crystal; symmetry; case; theory; remark; result; expt.
RbPbMoO5; C2/c; -; DFT (r2SCAN); -; density of states at the Fermi level 0.063 per eV per atom; -
ZnSe(110)/MgSiAs2(110), coincidence cell 2; -; -; r2SCAN+rVV10; this method missed its lab check; "VBO (film − the substrate) -0.39 eV; CBO (film − the substrate) -0.06 eV"; -
YSc2In3Se6; C2/m, monoclinic; conduction electrons; r2SCAN with spin–orbit coupling; The undoped crystal's own electrons and holes change the coefficient by 10 μV/K or more up to 10¹⁹ per cm³ at 600 K and up to 10²⁰ at 900 K, and the second set's often at heavier doping and lower temperature too. Those values, of which some even have their sign reversed, hang on the gap, and on giving electrons and holes the same relaxation time. r2SCAN usually makes a gap too narrow; "Seebeck coefficient S at room temperature and doping concentration 1e+18 cm⁻³ -645 μV K⁻¹; Seebeck coefficient S at room temperature and doping concentration 1e+19 cm⁻³ -448 μV K⁻¹; Seebeck coefficient S at room temperature and doping concentration 1e+20 cm⁻³ -257 μV K⁻¹; Seebeck coefficient S at room temperature and doping concentration 1e+21 cm⁻³ -89 μV K⁻¹"; -
NaSr3TaO6; R-3c, rhombohedral; -; DFT (r2SCAN); -; "Sr quadrupolar coupling constant C_Q (absolute value) 40.9 MHz; highest pure quadrupole resonance frequency of strontium 6.82 MHz; main component V_zz of the EFG tensor at Ta 1.90 ×10²¹ V/m²; η_Q(Ta) 0.00; Ta quadrupolar coupling constant C_Q (absolute value) 145 MHz; highest pure quadrupole resonance frequency of tantalum 31.2 MHz"; -
Ba2BiSbO6; C2/m; Sm on Bi's site, in the growth that favours it most; r2SCAN with HSE06 band edges; -; "E_f(q = 0, E_F = E_VBM) 0.08 eV; E_f(q = -1, E_F = E_VBM) 3.45 eV; E_f(q = -2, E_F = E_VBM) 5.88 eV"; -
CaRh3Cu2; P6/mmm, hexagonal; -; DFT (r2SCAN); -; "shear modulus 61.4 GPa; Young's modulus 161 GPa; Poisson's ratio σ 0.31; volumetric mass density 8.20 g/cm3; bulk modulus of elasticity 145 GPa; A_U 0.06"; -
ZrPt2; Pnma; -; DFT (r2SCAN); -; d_NN(Zr–Pt) 2.79 Å; -
digold trioxide; Fdd2, orthorhombic; -; r2SCAN with spin–orbit coupling; The undoped crystal's own electrons and holes change the coefficient by 10 μV/K or more up to 10¹⁸ per cm³ at 900 K, and the second set's often at heavier doping and lower temperature too. Those values hang on the gap, and on giving electrons and holes the same relaxation time. r2SCAN usually makes a gap too narrow. HSE06 gives these bands a gap of 2.47 eV; "undoped electrical conductivity over relaxation time along the a axis at 900 K 0.0071 ×10¹⁸ per Ω m s; intrinsic σ/τ along b at 900 K 0.0054 ×10¹⁸ per Ω m s; relaxation-time-normalized electrical conductivity of the undoped crystal parallel to the c axis at 900 K 0.0056 ×10¹⁸ per Ω m s"; -
RbTiPO5; Pna2_1, orthorhombic; under an applied pressure of 10 GPa; LDA+U; doubtful; hole conductivity effective mass (directional harmonic mean) 1.816 m0; -
Y2Pd4InGa3; P-4m2, tetragonal; -; DFT (r2SCAN); -; "Drude plasma energy ħΩ_p 4.78 eV; Fermi-surface rms average of v_F 5.58 ×10⁵ m/s; product of resistivity and mean free path 12.7 ×10⁻¹⁶ Ω m²; lowest plasma frequency ω_p 3.95 eV; ħω_p (max) 5.15 eV; resistivity scaling figure of merit ρλ for the best axis 10.7 ×10⁻¹⁶ Ω m²"; -
Mn2Ge; P63/mmc; -; DFT (r2SCAN); -; volume 14.4 Å3/atom; -
B2 CoGa; -; -; r2SCAN-L; -; volume 11.6 Å3/atom; volume = 11.98 Å³/atom (diffraction)
Y6SeO12; R-3, rhombohedral; at T = 600 K; DFT (r2SCAN); -; "wavenumber below which modes carry 50% of the heat in a polycrystal with 100 nm grains 76 cm⁻¹; wavenumber below which modes carry 90% of the heat in a polycrystal with 100 nm grains 223 cm⁻¹"; -
Zr3GeAs2; Immm, orthorhombic; -; DFT (r2SCAN); -; "As quadrupolar coupling constant C_Q (absolute value) 5.23 MHz; highest pure quadrupole resonance frequency of arsenic 2.62 MHz"; -
YZrRu; P-62m, hexagonal; -; DFT (r2SCAN); -; "ε″ (interband, 3 eV) 20; ε″ (interband, 5 eV) 7.2"; -
Mo2Cr; P-3m1, trigonal; -; DFT (r2SCAN); -; "ε_1 at 633 nm -3.2; imaginary dielectric function ε_2(633 nm) 49"; -
BeHgS2; R3m, rhombohedral; -; DFT (r2SCAN); -; "polycrystalline transverse sound velocity 2.248 km/s; Debye temperature (elastic) 277.4 K"; -
Cu3AsSe3S; Cm; -; DFT (r2SCAN); without LO-TO splitting; highest phonon wavenumber at q = 0 (without LO–TO splitting) 295 cm⁻¹; -
SbS; P-3m1, trigonal; -; HSE06 with spin–orbit coupling; -; "undoped electrical conductivity over relaxation time along the a axis at room temperature 4.1 ×10¹⁸ per Ω m s; undoped electrical conductivity over relaxation time along the a axis at 600 K 8.3 ×10¹⁸ per Ω m s; undoped electrical conductivity over relaxation time along the a axis at 900 K 11 ×10¹⁸ per Ω m s"; -
MgCo2P2; I4/mmm, tetragonal; -; DFT (r2SCAN); -; net magnetic moment μ 0.00 μ_B/atom; -
AlN; Fm-3m; -1% biaxial strain in the (110) plane; PET-OMAD-S+D3(BJ) (machine-learned potential); -; volume 8.0 Å3/atom; unstrained AlN (P63mc): volume = 10.43 Å³/atom (diffraction)
Sr2Au4Zn3Al; P-4m2; -; DFT (r2SCAN); -; "bandwidth of hyperbolic dispersion 0.00 eV; absorptive part ε_2 of the interband dielectric function averaged from 800 to 2500 nm 47"; -
BiTeCl; P3m1; -; r2SCAN+rVV10 shifted to the HSE06 gap; -; "refractive index perpendicular to the c axis at 589 nm 3.73; refractive index at 589 nm for light polarized along c 3.15"; -
GaAl2As3; Cc, monoclinic; point defect As_Ga; hybrid DFT (HSE06); -; "(2+/+) defect level above the top of the valence band 0.65 eV; (2+/+) defect level below the bottom of the conduction band 1.43 eV; (+/0) defect level above the top of the valence band 1.05 eV; (+/0) defect level below the bottom of the conduction band 1.02 eV; (0/−) defect level above the top of the valence band 2.02 eV; (0/−) defect level below the bottom of the conduction band 0.06 eV"; -
SiGe7; P-4m2, tetragonal; -; hybrid DFT (HSE06); -; calculated lowest direct band-gap energy E_dir 1.162 eV; -
barium metaniobate; Pmma, orthorhombic; under biaxial strain of +1.6% in the (010) plane, other dimensions fixed; DFT (r2SCAN); -; "E_strain 6.564 meV atom⁻¹; average in-plane normal stress (+ tensile, − compressive) 4.962 GPa"; -
In2ZrI6; P-31m; at 3 GPa; rev-vdW-DF2; -; volume 35.7 Å3/atom; -
NbRh2Pd2; Cmcm; -; DFT (r2SCAN); -; "Drude plasma energy ħΩ_p 3.18 eV; Fermi-surface rms average of v_F 2.86 ×10⁵ m/s; product of resistivity and mean free path 16.8 ×10⁻¹⁶ Ω m²; lowest plasma frequency ω_p 2.75 eV; ħω_p (max) 3.53 eV; resistivity scaling figure of merit ρλ for the best axis 13.0 ×10⁻¹⁶ Ω m²"; -
Ag3As2O8; P-1, triclinic; -; DFT (r2SCAN); -; "lattice parameter a 5.009 Å; unit-cell parameter b 5.948 Å; lattice parameter c 6.809 Å"; -
LiRu9; P-3m1; -; DFT (r2SCAN); -; volume 13.8 Å3/atom; -
LaPdAl2; Cmcm, orthorhombic; -; DFT (r2SCAN); -; "C11 111 GPa; C12 76.6 GPa; C13 57.0 GPa; C22 137 GPa; C23 65.9 GPa; C33 138 GPa"; -
FeNi2Pt; I-4m2; -; hybrid DFT (HSE06); -; calculated bandgap 0.00 eV; -